DFT results

Ca<sub>3</sub>GeO<sub>5</sub> (P-43m) by r2SCAN+D3(BJ)-ATM => ε<sub>s</sub> 11.0
WMo3Te2Se6 (P-6m2), at 300 K by r2SCAN+rVV10 => frequency below which phonons contribute 50% of κ<sub>L</sub> 64 cm^-1, frequency below which phonons contribute 90% of κ<sub>L</sub> 115 cm^-1
zinc-blende InP (F-43m), (Cd<sub>In</sub>–Cd<sub>In</sub>) defect complex by DFT-HSE06 => E<sub>b</sub> for E<sub>F</sub> = E<sub>v</sub> + E<sub>g</sub>/2 (energy cost of separating the pair) -0.30 eV, E<sub>b</sub> for n-type limit, E<sub>F</sub> = E<sub>c</sub> (energy cost of separating the pair) -0.30 eV
Al<sub>2</sub>SeS<sub>2</sub> (I4<sub>1</sub>md), p-type carriers by r2SCAN + SOC => peak thermoelectric power factor per relaxation time at 300 K 13 ×10¹⁰ W/(m K² s), peak thermoelectric power factor per relaxation time at 600 K 16 ×10¹⁰ W/(m K² s), peak thermoelectric power factor per relaxation time at 900 K 17 ×10¹⁰ W/(m K² s)
Ce7Rh3 (P63mc) by DFT-r2SCAN => Rh magnetic moment -0.07 μ_B
La2MoO6 (I-42m), (102) surface, ending in O (out of LaO) over La (out of LaO) and O, from the bulk band edges by DFT-r2SCAN => VBM depth below vacuum 6.50 eV
Hf5TaC6 (C2/m) by DFT-r2SCAN => minimum interatomic distance 2.265 Å
CdCsP (P4/nmm) by DFT-HSE06 => computed electronic band gap 1.06 eV
Al<sub>5</sub>Yb<sub>3</sub>O<sub>12</sub> garnet by DFT-r2SCAN => cell volume per atom 10.6 Å3/atom; vs lab value: volume 10.58 Å³/atom (293 K, diffraction)
EuCrO<sub>5</sub>H (P2<sub>1</sub>/c) by r2SCAN shifted to the HSE06 gap => refractive index extrapolated to infinite wavelength 2.02, ε<sub>∞</sub> 4.10, refractive index at a wavelength of 589 nm 2.10, birefringence in the long-wavelength limit 0.047, optical anisotropy Δn (589 nm) 0.064, Abbe number 16
CaCrAlO4 (Pnma), random alloy by r2SCAN+U => ΔH<sub>f</sub> -3.04 eV atom⁻¹
GaNiHf (P-62m), +2% uniaxial strain along [0001] by DFT-r2SCAN => cell volume per atom 15.2 Å3/atom
Cu<sub>2</sub>CdGeTeSe<sub>3</sub> (I-42m), randomly substituted solid solution by r2SCAN+rVV10 => cell volume per atom 24.0 Å3/atom
C<sub>10</sub>H<sub>13</sub>CuN<sub>3</sub>O<sub>7</sub> (P-1) by r2SCAN+rVV10 => average QTAIM charge of N -1.32 e, average QTAIM charge of H 0.39 e, average QTAIM charge of Cu 1.20 e, average QTAIM charge of C 0.64 e, average QTAIM charge of O -1.25 e
Ta<sub>3</sub>MgB<sub>8</sub> (P6/mmm) by DFT-r2SCAN => orbital-resolved DOS at E<sub>F</sub> for Ta 5d (eV⁻¹ per Ta atom) 0.55, orbital-resolved DOS at E<sub>F</sub> for B 2p (eV⁻¹ per B atom) 0.11
LuCa<sub>2</sub>GeN (P4/mmm) by DFT-HSE06 (remark: doubtful: it includes the strain energy of another functional's geometry) => ΔH<sub>f</sub> -0.98 eV atom⁻¹
Ni<sub>3</sub>Ga deposited on GaN (10-10) by r2SCAN with HSE06 band edges (remark: this method failed its lab check) => barrier height Φ<sub>Bn</sub> 1.44 eV, barrier height Φ<sub>Bp</sub> 1.71 eV
Zn<sub>4</sub>Au<sub>3</sub>MgCa<sub>2</sub> (P-4m2) by DFT-r2SCAN => bare conduction-electron plasma energy E<sub>p</sub> 5.55 eV, smallest principal Drude plasma energy ħω_p 4.54 eV, ħω of the lowest plasmon 9.42 eV, plasmonic FOM (−Re ε/Im ε) at 633 nm 1.5, total solar absorptance of an opaque surface 23 %, visible light transmittance of a 10 nm film 36 %
Sn<sub>2</sub>Nb<sub>5</sub>Ta (P-4m2) by DFT-r2SCAN => Im ε<sub>inter</sub> at ħω = 3 eV 20, Im ε<sub>inter</sub> at ħω = 5 eV 9.6
GaInAg<sub>2</sub>O<sub>4</sub> (C2/m) by ensemble Monte Carlo (on r2SCAN's valleys corrected by HSE06) => electron drift velocity reduction from E<sub>peak</sub> to 2E_peak 33 %, peak electron drift velocity 2.36 10⁷ cm/s, electric field to reach 90% of the maximum electron drift velocity 150 kV/cm, MC-simulated electron mobility μ<sub>n</sub> along the applied field 430 cm² V⁻¹ s⁻¹, threshold field E<sub>th</sub> for peak electron velocity 190 kV/cm, average electron energy at 300 kV/cm 1.418 eV
Zn<sub>3</sub>HgTe<sub>4</sub> (Pmn2<sub>1</sub>) by DFT-HSE06 => computed min. direct gap 1.57 eV
HfCuAgSe<sub>3</sub> (Cmcm) by DFT-HSE06 => computed min. direct gap 1.05 eV, computed band gap in the presence of spin-orbit coupling 0.99 eV, computed SOC-corrected minimum direct gap 1.01 eV
TcVNaS<sub>3</sub> (P-1) by DFT-r2SCAN => distance between the nearest technetium and sulfur atoms 2.31 Å, distance between the nearest vanadium and sulfur atoms 2.38 Å, distance between the nearest sodium and sulfur atoms 2.80 Å
Cs3HS2O8 (C2/m) by r2SCAN + SOC => bandgap (r2SCAN, SOC included) 6.19 eV